| Crystal | Space group | System | Theory | Remark | Result | experiment |
|---|---|---|---|---|---|---|
| C13H10O3 | P-1, No. 2 | - | r2SCAN+rVV10 shifted to the HSE06 gap | - | refractive index at long wavelengths 1.86; electronic permittivity 3.47; refractive index at 589 nm 1.95; birefringence at long wavelengths 0.583; birefringence at 589 nm 0.714; Abbe number 12 | - |
| C15H20N4 | C2/m, No. 12 | - | r2SCAN+rVV10 | - | energy above hull 217 meV/atom; cohesive energy 4.65 eV/atom; density 1.48 g/cm³ | - |
| beta-Cu2O7P2 | C2/m, No. 12 | - | r2SCAN meta-GGA | - | elastic constant (C44) 88.4 GPa; elastic constant (C55) 73.0 GPa; elastic constant (C66) 25.3 GPa; elastic constant (C15) 22.1 GPa; elastic constant (C25) 41.8 GPa; elastic constant (C35) 72.0 GPa | - |
| Al4CuSc(118) | I4/mmm, No. 139 | - | r2SCAN meta-GGA | - | surface energy 1.37 J/m2 | - |
| Fe2Zr3Si4 | - | (010) film, about 8 Å thick (on the ordered crystal's own axes), with Cu for the outermost Fe | HISS | - | work function 4.39 eV | - |
| cristobalite-type BAsO4 | I-4 | -2.4% biaxial strain in the (110) plane | G0W0+BSE | - | binding energy of the lowest direct exciton 1.681 eV; energy of the lowest bright exciton 6.733 eV; refractive index at 589 nm with excitons 1.721 | unstrained BAsO4 (tetragonal, I-4): refractive index = 1.68 (at 589 nm) |
| orthorhombic Pd3Te2 (010)/tetragonal BaTiO3 (100) interface | - | - | r2SCAN+rVV10 | this method failed a lab check: work of separation | work of separation 0.999 J/m² | - |
| LiTl | Cmce, No. 64 | - | r2SCAN meta-GGA | - | interband ε2 (3 eV) 7.2; interband ε2 (5 eV) 2.9 | - |
| Al2S4Sr | Cccm, No. 66 | - | r2SCAN meta-GGA | - | bulk modulus 40 GPa | - |
| NaAl(SO4)2 | C2/m | - | r2SCAN meta-GGA | - | mean electron effective mass 0.54 m_e | - |
| B4CaNb | P6/mmm, No. 191 | - | r2SCAN meta-GGA | - | elastic constant C33 374.2 GPa; elastic constant C44 166.8 GPa; Poisson's ratio (Hill average) 0.129; longitudinal speed of sound in a polycrystal 9.796 km/s; transverse speed of sound in a polycrystal 6.393 km/s; elastic Debye temperature 953.8 K | - |
| θ-Al2O3 | C2/m | at 600 K | r2SCAN meta-GGA | - | lattice thermal conductivity 17 W/(m K); isotopically pure lattice thermal conductivity 17 W/(m K); lattice thermal conductivity in 100 nm grains 13 W/(m K); lattice thermal diffusivity 4.3 mm²/s; isochoric heat capacity 3.88 MJ/(m³ K); heat capacity weighted anharmonic linewidth percent of frequency 1.6 | - |
| Sc3RuCu2 | P4/mmm | - | r2SCAN meta-GGA | - | unscreened plasma energy of free electrons 5.32 eV; least unscreened plasma energy over polarisations 5.11 eV; lowest plasmon 12.83 eV; sunlight absorbed by an opaque piece 43 %; daylight through a 10 nm film 32 %; width of hyperbolic range 0.00 eV | - |
| Ca3Cu2P4Zn2 | P-3m1, No. 164 | - | r2SCAN meta-GGA | - | elastic constant (C11) 183 GPa; elastic constant (C12) 44.8 GPa; elastic constant (C13) 35.4 GPa; elastic constant (C33) 120 GPa; elastic constant (C44) 42.9 GPa; elastic constant (C14) -2.6 GPa | - |
| Al0.1875Ga0.8125As0.875P0.125/AlGaAs (Al content 12.5%) heterojunction grown on GaAs(110) | - | - | HSE06 + spin-orbit coupling | - | electron barrier from the first layer into the second -0.097 eV; hole barrier from the first layer into the second -0.077 eV; theoretical first layer's gap 1.615 eV; theoretical second layer's gap 1.441 eV | - |
| Ba3Au2Zn2 | Immm | - | r2SCAN meta-GGA | - | elastic constant (C44) 11.0 GPa; elastic constant (C55) 8.9 GPa; elastic constant (C66) 8.2 GPa | - |
| AlGa3P3Sb | Pm, No. 6 | - | DFT (PBEsol) | doubtful: the gap is so narrow that the bands may be inverted | hole mass (harmonic mean over directions) 0.186 m_e | - |
| AlBCu2Se4 | I-4, No. 82 | missing Cu atom (V_Cu), Wyckoff position 2c at (0, 0.5, 0.25), growth conditions giving the defect its lowest formation energy | r2SCAN with HSE06 band edges | - | formation energy with Fermi level at valence band top (charge 0) 0.52 eV; formation energy with Fermi level at valence band top (charge -1) 0.62 eV | - |
| zircon-type LuVO4 | I41/amd | - | r2SCAN meta-GGA | - | static dielectric constant 11.6 | - |
| CuSe2Tl | P-4m2, No. 115 | - | r2SCAN meta-GGA | - | bulk modulus 54 GPa | - |
| NbS4Sc | P2/c, No. 13 | - | OFR2 | - | formation energy -1.33 eV/atom | - |
| AlFe | Pm-3m, No. 221 | - | BLYP | - | volume 12.2 Å³/atom | volume = 12.32 Å³/atom (diffraction) |
| BiRhSe | P213, No. 198 | temp. 300 K | r2SCAN meta-GGA | - | median free path (heat carriers) 100 nm; median speed (heat carriers) 2.2 km/s; median lifetime (heat carriers) 42 ps | - |
| Nb2Pd9Zr | I4/mmm, No. 139 | - | phonons alone in r2SCAN, at 300 K | - | mean free path of electrons at 300 K in r2SCAN, with any correction for spin-orbit coupling 16.3 nm; phonon-limited resistivity at 300 K in r2SCAN, with any correction for spin-orbit coupling 12.03 μΩ cm | - |
| CrGa3Mn6 | P21/m, No. 11 | - | r2SCAN meta-GGA | - | nearest neighbours (Cr–Mn) 2.62 Å; nearest neighbours (Mn–Ga) 2.66 Å; nearest neighbours (Mn–Mn) 2.69 Å | - |
| I4/mmm In(101) on P4/mbm V3B2(110), fit 4 | - | - | r2SCAN+rVV10 | - | work of separation 3.01 J/m²; shortest distance across 2.72 Å; contact potential -0.959 eV | - |
| CuFeMnTe4 | P4122, No. 91 | - | r2SCAN meta-GGA | - | mean Bader basin volume (Cu) 16.9 Å³; mean Bader basin volume (Mn) 12.7 Å³; mean Bader basin volume (Fe) 12.7 Å³; mean Bader basin volume (Te) 33.1 Å³ | - |
| Nb4Co5As5 | I-4 | - | r2SCAN meta-GGA | - | electrons per atom (filled shells, Nb 4d) 4.3; band centre from the valence band top (filled shells, Nb 4d) -2.64 eV; electrons per atom (filled shells, Co 3d) 8.0; band centre from the valence band top (filled shells, Co 3d) -1.72 eV; electrons per atom (filled shells, As 4s) 1.5; band centre from the valence band top (filled shells, As 4s) -11.56 eV | - |
| HfN2Zr2 | Immm, No. 71 | - | PET-OMAD-S (machine-learned potential) | - | lowest optical phonon at the zone centre (negative if imaginary) 134.3 cm⁻¹ | - |
| C18H20O2 | P-1, No. 2 | - | r2SCAN+rVV10 | - | energy above hull 132 meV/atom; cohesive energy 4.94 eV/atom; density 1.33 g/cm³ | - |
| Cl6NpTi | C2/m, No. 12 | - | HSE06 hybrid DFT | - | theoretical band gap 2.06 eV | - |
| Al2Mg2O5 | Cmcm, No. 63 | - | r2SCAN meta-GGA | - | density 3.60 g/cm³; energy above competing phases 37 meV/atom; cohesive energy 5.91 eV/atom | - |